DFT results

1. CrB-type niobium monoboride: r2SCAN with the coupling to phonons electronic specific heat coefficient γ calculated with r2SCAN 1.35 mJ/(mol K²); vs measured: Sommerfeld coefficient 1.55 mJ/(mol K²)
2. LuGa3 (Pm-3m): r2SCAN with the coupling to phonons electronic specific heat coefficient γ calculated with r2SCAN 6.48 mJ/(mol K²); vs measured: Sommerfeld coefficient 8.52 mJ/(mol K²) (below 8 K, from the heat capacity, on a single crystal)
3. V₂GeC (No. 194): r2SCAN with the coupling to phonons electronic specific heat coefficient γ calculated with r2SCAN 9.52 mJ/(mol K²); vs measured: Sommerfeld coefficient 19 mJ/(mol K²) (MAX phase, low-temperature heat capacity)
4. ditungsten boride (No. 87): r2SCAN with the coupling to phonons electronic specific heat coefficient γ calculated with r2SCAN 6.24 mJ/(mol K²); vs measured: W2B (I4/mcm): Sommerfeld coefficient 5.19 mJ/(mol K²)
5. 211 MAX phase Nb₂AlC: r2SCAN with the coupling to phonons electronic specific heat coefficient γ calculated with r2SCAN 4.94 mJ/(mol K²); vs measured: Sommerfeld coefficient 6 mJ/(mol K²) (MAX phase, low-temperature heat capacity)
6. LaMg₃ (No. 225): r2SCAN with the coupling to phonons electronic specific heat coefficient γ calculated with r2SCAN 5.74 mJ/(mol K²); vs measured: Sommerfeld coefficient 3.7 mJ/(mol K²) (specific heat)